Q: What does r2SCAN give for Mg2ThS4 (magnesium thorium sulfide) [Cmmm, orthorhombic]?
A: The hole effective mass (harmonic mean over directions) is 0.848 m0.

Task: estimate the r2SCAN result for Sr2Mg5In3 intermetallic [Ibam, orthorhombic].
Answer: Sr-site Vzz 2.44 ×10²¹ V/m², Sr-site field-gradient asymmetry parameter 0.15, magnitude of the Sr quadrupole coupling constant 18.0 MHz and frequency of the uppermost Sr NQR line 2.99 MHz

Experimentally, GaF3 (R-3c) has a formation enthalpy of -1163 kJ/mol (hexagonal).
Task: estimate the optB86b-vdW result for GaF3 (gallium fluoride) [R-3c, rhombohedral].
Answer: formation energy -2.70 eV per atom

Q: What does r2SCAN+rVV10 give for Zn3In2Te6 (zinc indium telluride) [R3, rhombohedral] (temp. 300 K)?
A: The phonon frequency below which 50% of the heat is carried for a grain size of 100 nm is 33 cm-1 and the phonon frequency below which 90% of the heat is carried for a grain size of 100 nm is 62 cm-1.

Q: What does r2SCAN+rVV10 give for C12H11Cl2MnN5O [Cc, monoclinic]?
A: The mean Bader charge on manganese atoms is 1.45 e, the mean Bader charge on carbon atoms is 0.44 e, the mean Bader charge on oxygen atoms is -1.24 e, the mean Bader charge on nitrogen atoms is -1.12 e, the mean Bader charge on hydrogen atoms is 0.14 e and the mean Bader charge on chlorine atoms is -0.74 e.

Q: What does PBEsol give for Co5Pb intermetallic [Cmmm, orthorhombic] (moments aligned ferromagnetically)?
A: The density of electronic states g(E) within roughly 0.4 eV on either side of the Fermi level is 1.230 states/eV per atom, the spin polarisation near the Fermi level is -53.34 % and the highest spin magnetic moment among all atomic sites is 1.496 μB.

Measurements on UCu2Si2 (I4/mmm) find a net moment of 0.35 μB/atom (at 2 K, by magnetisation measurements, on a single crystal).
Q: What does PBEsol give for UCu2Si2 (uranium copper silicide) [P4/nmm, tetragonal]?
A: The net magnetic moment μ is 0.44 μB per atom.

Q: What does r2SCAN give for Cu3AsSe4 [I-42m]?
A: The pressure coefficient of the highest-frequency mode is 5.0 cm-1/GPa, the mode gamma of the highest-energy phonon is 1.52, the lowest Grüneisen parameter among modes from 50 cm-1 upward is -1.8 and the bulk modulus (K) is 69 GPa.

Task: estimate the r2SCAN result for Y4Pd5Pt intermetallic [C2/m, monoclinic].
Answer: reflectivity for light of wavelength 450 nm 46 %, reflectivity for light of wavelength 550 nm 46 %, reflectivity for light of wavelength 633 nm 53 % and reflectivity for light of wavelength 650 nm 54 %

Q: What does r2SCAN give for HfNiPdAl [P-3m1]?
A: The shear modulus of elasticity is 62.7 GPa, the Young's modulus E is 167 GPa, the negative ratio of transverse to axial strain is 0.33, the calculated density is 9.90 g/cm^3, the bulk modulus is 166 GPa and the universal elastic anisotropy index is 0.23.

Q: What does r2SCAN give for ZnTi(BO3)2 [P2_1/c, monoclinic]?
A: The ⟨V_Bader⟩(Zn) is 8.8 Å^3, the ⟨V_Bader⟩(Ti) is 6.8 Å^3, the ⟨V_Bader⟩(B) is 1.4 Å^3 and the ⟨V_Bader⟩(O) is 12.6 Å^3.

Task: estimate the HSE06 result for Cs2Sn2Br2Cl3I [Amm2, orthorhombic].
Answer: electron effective mass 0.22 m0

Q: What does mBJ give for C2Cl4N3P [Cmcm] (+0.5% biaxial strain in the (001) plane)?
A: The calculated band-gap energy is 4.66 eV.

Q: What does r2SCAN+rVV10 give for CsRbEu2Sb2 [P4mm]?
A: The abs(m_spin) on Eu (SOC) is 6.89 μB and the total spin magnetic moment with spin-orbit coupling is 13.96 μB per formula unit.

Q: What does HSE06 give for K4Nb2OS10 [Pca2_1, orthorhombic]?
A: The calculated band-gap energy is 2.47 eV.

Task: estimate the HSE06 result for BaAlF6 (barium aluminum fluoride) [Fm-3m, cubic].
Answer: density of electronic states g(E) within roughly 0.2 eV on either side of the Fermi level 1.768 states/eV per atom

Task: estimate the r2SCAN result for Ag2SO3 [P2_1/c, monoclinic].
Answer: vibrational Helmholtz free energy at 50 K 61 meV atom⁻¹, vibrational Helmholtz free energy at 100 K 57 meV atom⁻¹, vibrational Helmholtz free energy at 200 K 39 meV atom⁻¹, vibrational Helmholtz free energy at 298 K 12 meV atom⁻¹, vibrational Helmholtz free energy at 600 K -105 meV atom⁻¹ and vibrational Helmholtz free energy at 1000 K -314 meV atom⁻¹

In the lab, HoVO4 (I41/amd) shows a = 7.123, c = 6.289 Å (zircon, powder XRD).
Q: What does MS2 give for zircon-type HoVO4?
A: The lattice parameter a is 7.077 angstrom and the c lattice constant is 6.236 angstrom.

Q: What does HSE06 give for Na2CuAlF7 (sodium copper aluminum fluoride) [Imma, orthorhombic]?
A: The calculated smallest direct gap is 4.40 eV.

Task: estimate the r2SCAN result for La2CoAu intermetallic [Amm2, orthorhombic].
Answer: formation energy -0.33 eV per atom

Q: What does r2SCAN+rVV10 give for Rb3SbS3 [P2_13, cubic]?
A: The formation energy is -1.17 eV per atom.

Task: estimate the r2SCAN result for HfCoB3 [Cmcm].
Answer: Hf-site Vzz -6.65 ×10²¹ V/m², Hf-site field-gradient asymmetry parameter 0.84, magnitude of the Hf quadrupole coupling constant 542 MHz, frequency of the uppermost Hf NQR line 107 MHz, Co-site Vzz 2.51 ×10²¹ V/m² and Co-site field-gradient asymmetry parameter 0.73

Q: What does r2SCAN give for BaCu4As2 (barium copper arsenide) [Cmmm, orthorhombic] (remark: metallic, and in good metals electrons carry most of the heat)?
A: The B/G is 2.56, the vl is 3.89 km s⁻¹, the transverse sound velocity is 1.97 km s⁻¹, the average acoustic velocity is 2.21 km s⁻¹, the Debye temperature is 249 K and the minimal lattice thermal conductivity (k_min) is 0.62 W/(m K).

Q: What does PBEsol give for Cs3RhClF5 [Cm, monoclinic] (remark: doubtful)?
A: The electron effective mass is 3.87 m0.